Within DFT-r2SCAN, SiO2 in C222_1 is found to have a bulk over shear modulus of 0.74, a longitudinal sound speed of 5.07 km/s, a transverse sound speed of 3.53 km/s, a mean sound speed of 3.83 km/s, a Debye temperature of 464 K and a minimum lattice thermal conductivity of 1.1 W/(m K). In the lab, SiO2 (C2/c) shows a mean speed of sound of 5.042 km/s (measured elastic constants). In the lab, SiO2 (amorphous) shows a longitudinal speed of sound of 5970 m/s (293 K) and a transverse speed of sound of 3.76 km/s. In the lab, SiO2 (phase not stated) shows a Debye temperature of 586 K (single crystal). Within DFT-r2SCAN, HgPdP2O7 in C2/c is found to have a mean phonon frequency (Hg) of 87 cm-1, a mean phonon frequency (Pd) of 188 cm-1, a mean phonon frequency (P) of 627 cm-1 and a mean phonon frequency (O) of 519 cm-1. Within DFT-r2SCAN, CaY3Pt2 in Pmc2_1 is found to have a unscreened plasma energy of free electrons of 2.05 eV, a least unscreened plasma energy over polarisations of 1.55 eV, a lowest plasmon of 12.20 eV, a plasmonic quality −ε1/ε2 at 633 nm of 0.16, a sunlight absorbed by an opaque piece of 49 % and a daylight through a 10 nm film of 36 %. Within HSE12, Pb3Si5 in I-42m (on the lattice of Sn3Si5) is found to have a computed band gap of 0.77 eV. Within BEEF-vdW, LuCuGa in P6_3/mmc is found to have a volume of 18.6 Å³/atom. Ti5VC6 in C2/m was studied in DFT (LDA), where its formation energy equals -0.88 eV/atom. Within r2SCAN+rVV10, SrZnO2 in Pnma is found to have a shear modulus of 55 GPa and a Young's modulus of 141 GPa. Hf2BiAs in P6_3/mmc was studied in DFT-r2SCAN, where its permittivity at 633 nm (ε1) equals 6.9 and its permittivity at 633 nm (ε2) equals 14. Within DFT-HSE06, KLiTe in P4/nmm is found to have a computed band gap of 3.28 eV. Within r2SCAN+rVV10, BaO in P6_3/m is found to have a mean electron effective mass of 0.60 m_e. Measurements on BaO (phase not stated) find an electron mass of 0.86 m_e (500 to 700 K, polaron, Hall mobility). Within r2SCAN+rVV10 shifted to the HSE06 gap, SrLaAsO in Pmc2_1 is found to have a computed onset above band gap of 0.15 eV, an onset of direct absorption at 10 per μm of 2.48 eV, a direct absorption at 589 nm of 5.9 per μm and an efficiency of an ideal solar cell 0.5 μm thick by direct absorption of 25.1 %. Y3Mg2In in P4/mmm was studied in DFT-PBEsol, where its density of states within about 0.2 eV of the Fermi level equals 1.044 states/eV per atom, its shear modulus (Hill average) equals 27.53 GPa, its Young's modulus (Hill average) equals 69.92 GPa, its elastic constant C11 equals 65.56 GPa, its elastic constant C12 equals 42.19 GPa and its elastic constant C13 equals 43.92 GPa.